Crystal & Space group & Theory & Remark & Result & experiment \\
\hline
Al$_{8}$Fe$_{4}$Nd & I4/mmm, tetragonal & DFT (r2SCAN) & 4f moments left out; the magnetic order is undecided & site magnetic moment (max.) 2.09 μB; net magnetization 0.44 T; magnitude of the spin polarisation P at the Fermi energy 40 %; energy gain of the FM state over the most stable alternative spin configuration 0.0 meV per magnetic atom & - \\
TaNi$_{3}$Li$_{3}$O$_{7}$ & R3, rhombohedral & r2SCAN+U+rVV10 & - & site magnetic moment (max.) 1.66 μB; net magnetization 0.00 T; energy gain of the FM state over the most stable alternative spin configuration -35 meV per magnetic atom & - \\
FeRu2RhAl5 & Cmcm & DFT (r2SCAN) & - & site magnetic moment (max.) 2.29 μB; net magnetization 0.00 T; magnitude of the spin polarisation P at the Fermi energy 0.00 %; energy gain of the FM state over the most stable alternative spin configuration -102 meV per magnetic atom & - \\
VCoY$_{2}$N$_{4}$ & P2$_{1}$, monoclinic & DFT (r2SCAN) & - & site magnetic moment (max.) 0.73 μB; net magnetization 0.00 T & - \\
Cr$_{2}$Li$_{4}$Si$_{3}$O$_{10}$ & C2/c, monoclinic & r2SCAN+U & - & site magnetic moment (max.) 3.11 μB; net magnetization 0.00 T; energy gain of the FM state over the most stable alternative spin configuration -15 meV per magnetic atom & - \\
Co$_{2}$Fe$_{5}$ & R-3m, rhombohedral & DFT (r2SCAN) & - & site magnetic moment (max.) 3.00 μB; net magnetization 2.50 T; magnitude of the spin polarisation P at the Fermi energy 6 %; energy gain of the FM state over the most stable alternative spin configuration 200 meV per magnetic atom & - \\
Cr$_{2}$CoSe$_{4}$ & C2/m, monoclinic & r2SCAN+rVV10 & - & site magnetic moment (max.) 2.79 μB; net magnetization 0.00 T; energy gain of the FM state over the most stable alternative spin configuration -35 meV per magnetic atom & - \\
SrGd3YSi3O13 & P63 & DFT (r2SCAN) & the magnetic order is undecided & site magnetic moment (max.) 6.84 μB; net magnetization 0.00 T; energy gain of the FM state over the most stable alternative spin configuration -1 meV per magnetic atom & - \\
TaHfCeO$_{6}$ & P312, trigonal & hybrid DFT (HSE06) & the magnetic order is undecided & site magnetic moment (max.) 0.95 μB; net magnetization 0.09 T; energy gain of the FM state over the most stable alternative spin configuration 0.0 meV per magnetic atom & - \\
UMo2O8 & Pban & DFT (r2SCAN) & - & site magnetic moment (max.) 0.90 μB; net magnetization 0.00 T; energy gain of the FM state over the most stable alternative spin configuration -11 meV per magnetic atom & - \\
Ga$_{3}$Co$_{4}$Ta & I4/mmm, tetragonal & DFT (r2SCAN) & - & site magnetic moment (max.) 0.84 μB; net magnetization 0.317 T; magnitude of the spin polarisation P at the Fermi energy 11 %; energy gain of the FM state over the most stable alternative spin configuration 8 meV per magnetic atom & - \\
CoNiO$_{2}$ & R-3m, rhombohedral & r2SCAN+U & - & site magnetic moment (max.) 2.59 μB; net magnetization 0.31 T; energy gain of the FM state over the most stable alternative spin configuration -86 meV per magnetic atom & - \\
AuNi$_{3}$N & Pm-3m, cubic & OFR2 & the magnetic order is undecided & site magnetic moment (max.) 0.18 μB; net magnetization 0.13 T; magnitude of the spin polarisation P at the Fermi energy 28 %; energy gain of the FM state over the most stable alternative spin configuration 3 meV per magnetic atom & - \\
CaSc5Mn3 & P21/m & DFT (r2SCAN) & the magnetic order is undecided & site magnetic moment (max.) 3.67 μB; net magnetization 0.00 T; magnitude of the spin polarisation P at the Fermi energy 0.00 %; energy gain of the FM state over the most stable alternative spin configuration -169 meV per magnetic atom & - \\
In$_{4}$Ni$_{2}$O$_{9}$ & Cmcm, orthorhombic & r2SCAN+U & - & site magnetic moment (max.) 1.03 μB; net magnetization 0.00 T; energy gain of the FM state over the most stable alternative spin configuration -18 meV per magnetic atom & - \\
MnCu$_{4}$Te$_{4}$ & C2/m, monoclinic & DFT (r2SCAN) & the magnetic order is undecided & site magnetic moment (max.) 4.32 μB; net magnetization 0.24 T; magnitude of the spin polarisation P at the Fermi energy 22 %; energy gain of the FM state over the most stable alternative spin configuration 6 meV per magnetic atom & - \\
pyrochlore Ru$_{2}$In$_{2}$O$_{7}$ & - & DFT (r2SCAN) & the magnetic order is undecided & site magnetic moment (max.) 1.17 μB; net magnetization 0.00 T & - \\
NbVS3 & P21/m & r2SCAN+rVV10 & the magnetic order is undecided & site magnetic moment (max.) 1.59 μB; net magnetization 0.22 T; magnitude of the spin polarisation P at the Fermi energy 48 %; energy gain of the FM state over the most stable alternative spin configuration 3 meV per magnetic atom & - \\
Ni$_{3}$Co$_{3}$C & P-3m1, trigonal & DFT (PBEsol) & the magnetic order is undecided & site magnetic moment (max.) 1.70 μB & - \\
NbLaF$_{7}$ & P2$_{1}$/c, monoclinic & r2SCAN+rVV10 & - & site magnetic moment (max.) 0.49 μB; net magnetization 0.10 T & - \\
Cr$_{3}$Te$_{4}$ & I-43m, cubic & DFT (r2SCAN) & - & site magnetic moment (max.) 3.44 μB; net magnetization 0.65 T; magnitude of the spin polarisation P at the Fermi energy 96 %; energy gain of the FM state over the most stable alternative spin configuration 67 meV per magnetic atom & Cr3Te4 (C2/m): saturation moment per atom = 0.857 μB (approximate, printed per Cr atom); Cr3Te4 (monoclinic, C2/m): ordered moment = 2.68 μB (single crystal, for Cr, 3 K, field-dependent magnetization M(H)) \\
V$_{2}$GaO$_{4}$ & I4$_{1}$/amd, tetragonal & r2SCAN+U & - & site magnetic moment (max.) 1.83 μB; magnitude of the spin polarisation P at the Fermi energy 0.00 % & - \\
Os$_{3}$FeY$_{2}$Si$_{4}$ & P-4m2, tetragonal & DFT (r2SCAN) & - & site magnetic moment (max.) 1.76 μB; net magnetization 0.00 T; magnitude of the spin polarisation P at the Fermi energy 0.00 %; energy gain of the FM state over the most stable alternative spin configuration -15 meV per magnetic atom & - \\
Cr$_{5}$SiB$_{2}$ & I4/mcm, tetragonal & DFT (r2SCAN) & - & site magnetic moment (max.) 1.62 μB; net magnetization 0.00 T; magnitude of the spin polarisation P at the Fermi energy 0.00 % & - \\
GaCo$_{4}$Fe$_{7}$ & P-1, triclinic & DFT (r2SCAN) & - & site magnetic moment (max.) 2.94 μB; net magnetization 2.20 T; magnitude of the spin polarisation P at the Fermi energy 32 %; energy gain of the FM state over the most stable alternative spin configuration 120 meV per magnetic atom & - \\
SrLaTaVO6 & Pc & r2SCAN+U & - & site magnetic moment (max.) 2.10 μB; net magnetization 0.00 T; energy gain of the FM state over the most stable alternative spin configuration -23 meV per magnetic atom & - \\
MnS$_{2}$O$_{8}$ & P-3, trigonal & r2SCAN+U+rVV10 & the magnetic order is undecided & site magnetic moment (max.) 2.67 μB; net magnetization 0.27 T; energy gain of the FM state over the most stable alternative spin configuration 0.0 meV per magnetic atom & - \\
Cr$_{3}$Ga$_{4}$Zn$_{2}$Te$_{12}$ & C2/m, monoclinic & r2SCAN+rVV10 & the magnetic order is undecided & site magnetic moment (max.) 3.37 μB; net magnetization 0.19 T; magnitude of the spin polarisation P at the Fermi energy 100 %; energy gain of the FM state over the most stable alternative spin configuration 1 meV per magnetic atom & - \\
Mn$_{13}$Ge$_{2}$I$_{24}$ & P1, triclinic & r2SCAN+U+rVV10 & the magnetic order is undecided & site magnetic moment (max.) 4.62 μB; net magnetization 0.04 T & - \\
CoScSi & P4/nmm, tetragonal & DFT (r2SCAN) & the magnetic order is undecided & site magnetic moment (max.) 0.21 μB; net magnetization 0.00 T; magnitude of the spin polarisation P at the Fermi energy 0.00 %; energy gain of the FM state over the most stable alternative spin configuration 0.0 meV per magnetic atom & - \\
CrF3 & Cmcm & r2SCAN+U & - & site magnetic moment (max.) 2.40 μB; net magnetization 0.00 T; energy gain of the FM state over the most stable alternative spin configuration -11 meV per magnetic atom & CrF3 (R-3c): ordered moment = 3 μB (for Cr, 4.2 K) \\
Mn$_{5}$Ni$_{4}$Mg$_{6}$O$_{20}$ & C2, monoclinic & r2SCAN+U & the magnetic order is undecided & site magnetic moment (max.) 2.66 μB; net magnetization 0.23 T; energy gain of the FM state over the most stable alternative spin configuration -15 meV per magnetic atom & - \\